Computed values

Crystal & Space group & Case & experimental value & Functional & Remark & Result \\
\hline
CrSc$_3$Na$_3$Te$_8$ & No. 166 & - & - & r²SCAN+rVV10 & - & spin polarisation of current 7 % \\
elpasolite cesium sodium yttrium chloride & - & electrons in the conduction band & - & HSE06 + spin-orbit coupling & - & Seebeck coefficient at 600 K (doping 1e+18 per cm³) -746 μV/K; Seebeck coefficient at 600 K (doping 1e+19 per cm³) -548 μV/K; Seebeck coefficient at 600 K (doping 1e+20 per cm³) -351 μV/K; Seebeck coefficient at 600 K (doping 1e+21 per cm³) -165 μV/K \\
pyrochlore lanthanum hafnate & - & substitutional zirconium on the lanthanum site (Zr$_\text{La}$), in the growth limit that most favours this defect & - & r²SCAN with HSE06 band edges & - & formation energy with Fermi level in mid gap -0.44 eV \\
HfZrO$_4$ (HZO) & No. 7 & complex formed by substitutional fluorine on the oxygen site and substitutional fluorine on the oxygen site (F$_\text{O}$–F$_\text{O}$), ordered alloy phase & - & r²SCAN & - & lowest energy found relative to the nearest pair (charge +2, 4.67 Å apart) -0.04 eV; lowest energy found relative to the nearest pair (charge +2, 4.76 Å apart) -0.04 eV; lowest energy found relative to the nearest pair (charge +2, 4.79 Å apart) -0.04 eV \\
CeBaCl$_6$ & No. 12 & - & - & r²SCAN+rVV10 & - & electron density of states mass 40 m_e; effective density of conduction states at 300 K 6.4e+21 per cm³; distance to the next conduction band 0.14 eV; hole mass 2.3 m_e; hole density of states mass 3.6 m_e; effective density of valence states at 300 K 1.7e+20 per cm³ \\
Ti4C & R-3m & - & - & r²SCAN & - & states at the Fermi level per eV per atom of its element (Ti 3d) 0.92; states at the Fermi level per eV per atom of its element (C 2p) 0.069 \\
Re$_2$P on a 6H-SiC(000$\bar{1}$) substrate & - & - & - & r²SCAN with HSE06 band edges & this method failed its lab check & electron barrier 1.34 eV; hole barrier 1.57 eV \\
C$_{16}$H$_{18}$ & No. 14 & - & volume 9.42 Å³/atom (293 K, diffraction) & r²SCAN+rVV10 & - & volume 8.5 Å³ per atom \\